Calculated properties

[r²SCAN] La₂MgS₃ (P-3m1): atomic volume = 23.1 Å³ per atom
[SCAN+rVV10] Ga3P2As (I-4m2): atomic volume = 20.9 Å³ per atom
[HSE06+D3(BJ)] Si3GeS4Se4 (P1): atomic volume = 24.0 Å³ per atom
[r2SCAN+rVV10] ZnInPTe (R3m): atomic volume = 26.7 Å³ per atom
[PET-OMAD-S+D3(BJ) (machine-learned potential)] Ag₂LiSbTe₄ (I-42m): atomic volume = 30.4 Å³ per atom
[GGA-PBEsol] Sr₂ZrTiO₆ (C2/m): atomic volume = 12.7 Å³ per atom
[GGA-PBEsol] InGa₂N₂As (Imm2), -0.75% isotropic strain within the (001) plane: atomic volume = 15.8 Å³ per atom
[SevenNet-0+D3(BJ) (machine-learned potential)] Ti₂TeSe₆ (C2/m): atomic volume = 23.1 Å³ per atom
[DFT-LDA] ordered MgSe₀.₈Te₀.₂ (R3m): atomic volume = 27.2 Å³ per atom
[r2SCAN+U] NaMn₂CrCl₈ (P2/m): atomic volume = 22.4 Å³ per atom
[r2SCAN+D3(BJ)] C14H12O8S4 (P-1), at 3 GPa: atomic volume = 9.3 Å³ per atom [expt.: C14H12O8S4 (P-1) at ambient pressure: volume 11.43 Å³/atom (100 K, diffraction)]
[r2SCAN+rVV10] PbZnTe2 (Amm2): atomic volume = 29.7 Å³ per atom
[SevenNet-0 (machine-learned potential)] La₆Al₂O (Fm-3m): atomic volume = 28.3 Å³ per atom
[AM05] AlNbO₄ (aluminum orthoniobate) (P2₁/c): atomic volume = 10.5 Å³ per atom
[HISS] PtZnAg7 (Imm2): atomic volume = 16.9 Å³ per atom
[r²SCAN] orthorhombic SiAs2 (Pbam): atomic volume = 24.7 Å³ per atom [expt.: SiAs2 (Pa-3): volume 18.21 Å³/atom (diffraction)]
[GGA-PBEsol] NbV₃Au₃ (P6mm) (remark: not the ground state; doubtful): atomic volume = 16.0 Å³ per atom
[HSE06+D3] LaGaO3 (Pm-3m): atomic volume = 11.5 Å³ per atom [expt.: LaGaO3 (Pnma): volume 11.78 Å³/atom (diffraction)]
[GGA-PBEsol] Nb₈ReWMo₂ (C2/m): atomic volume = 16.6 Å³ per atom
[r²SCAN] RuB2 (Pmmn): atomic volume = 9.0 Å³ per atom [expt.: volume 8.97 Å³/atom (diffraction)]
[r²SCAN] YCu2Au4Al (R-3m): atomic volume = 17.4 Å³ per atom
[r²SCAN] K2PtTe3O12 (R-3m): atomic volume = 14.2 Å³ per atom
[r2SCANh] AgIn₃Sb₂Te₂ (P-4m2): atomic volume = 34.4 Å³ per atom
[r2SCAN0] C15 YRh₂: atomic volume = 17.2 Å³ per atom [expt.: volume 17.49 Å³/atom (diffraction)]